First-principles data

ZnSnP2 (P-4m2, #115), P = 4 GPa / HSE06 / calculated minimum vertical band gap: 1.616 eV [observed: ZnSnP2 (chalcopyrite, I-42d) at ambient pressure: band gap 1.64 eV (photoelectrochemical measurement)]
ordered Ba0.8Ca0.2Te (I4/mmm, #139) / HSE06 / calculated minimum vertical band gap: 2.272 eV
Tl3SeCl (C2/m, #12) / HSE06 / calculated minimum vertical band gap: 1.525 eV
ZnBH5 (C2/c, #15) / PBEsol+D3 / calculated minimum vertical band gap: 2.344 eV
Sr3Sc2O5S (P4/mmm), +0.75% biaxial strain in the (001) plane / HSE06 / calculated minimum vertical band gap: 4.692 eV
MgGa2GeO6 (R3, #146) / HLE17 / calculated minimum vertical band gap: 3.816 eV
SnGeSi4 (Imm2, #44), P = 2 GPa / M05-2X / calculated minimum vertical band gap: 2.653 eV
K4SeSO6 (P3m1), -1% biaxial strain in the (0001) plane / HSE06 / calculated minimum vertical band gap: 5.872 eV
GeH3Cl (Cmc21), at 1.5 GPa / HSE06+D3 / calculated minimum vertical band gap: 6.147 eV
ordered Mg0.5Zn0.5O (Pmmn, #59) / HSE06@PBE / calculated minimum vertical band gap: 4.769 eV [observed: Mg0.5Zn0.5O (alloy, P63mc): band gap 4.5 eV (film)]
Ba2InPO6 (Fm-3m), +0.75% biaxial strain in the (001) plane / DD-r²SCANH / calculated minimum vertical band gap: 3.131 eV
MgZn2SeTe2 (Imm2, #44), strained +2.25% in shear between [100] and [010] / HSE06 / calculated minimum vertical band gap: 2.525 eV
SnGe4Si7 (P3m1, #156) / HSE06 / calculated minimum vertical band gap: 0.607 eV
ScVO4 (P2/c, #13), -2.4% axial strain along [010] at fixed cross-section / r²SCANh / calculated minimum vertical band gap: 3.274 eV [observed: unstrained ScVO4 (I41/amd): optical gap 3.49 eV (77 K, lowest band of the luminescence excitation spectrum)]
K2AgAuO2 (C2/m, #12) / DSH / calculated minimum vertical band gap: 4.057 eV
Li6PO5I (F-43m, #216) / DD-r²SCANH / calculated minimum vertical band gap: 8.829 eV